crystal  space group  system  method  volume per atom [A^3/atom]  experiment
RbCuZrS$_{3}$  Cmcm  -  optB86b-vdW  22.2  -
TiW$_{3}$B$_{4}$  Pmm2  -  r2SCAN meta-GGA  10.3  -
Na$_{2}$BeF$_{4}$ (sodium tetrafluoroberyllate)  P2$_{1}$/c  -  r2SCAN meta-GGA  12.1  volume = 12.51 Å³/atom (diffraction)
Rb$_{3}$LuF$_{6}$  C2/m  -  r2SCAN meta-GGA  20.5  -
t-zirconia  -  pressure: 5 GPa  SCAN+rVV10  10.9  ZrO2 (P42/nmc) at ambient pressure: volume = 11.13 Å³/atom (diffraction)
Ti4Ir5Zn  P4/mmm  -  r2SCAN meta-GGA  14.6  -
Ga$_{2}$NSb  Pmc2$_{1}$  pressure: 8 GPa  HSE06 hybrid DFT  17.3  -
ordered CsKSn$_{0.5}$Ge$_{0.5}$F$_{6}$  C2  -  r2SCAN meta-GGA  21.8  -
WNbZrSnS$_{8}$  P$\bar{1}$  -  r2SCAN meta-GGA  22.5  -
Laves phase CsBi2  Fd-3m  -  r²SCAN+D3  38.0  -
chalcopyrite magnesium silicon nitride  -  -  r²SCANh  10.5  -
TlCaFe2Br8  P1  -  r²SCAN+U+rVV10  32.2  -
RbNCO  R3m  -  SevenNet-0 (machine-learned potential)  23.4  -
Cd$_{4}$Ag$_{5}$  I4/mmm  -  GGA-PBEsol  18.1  -
ordered Hg$_{0.4}$Mg$_{0.6}$S$_{0.6}$Te$_{0.4}$  R3m  -  GGA-PBEsol  27.3  -
ordered Zn$_{0.4}$Hg$_{0.6}$Se$_{0.2}$Te$_{0.8}$  C2  -  PET-OMat-S+D3(BJ) (machine-learned potential)  30.9  -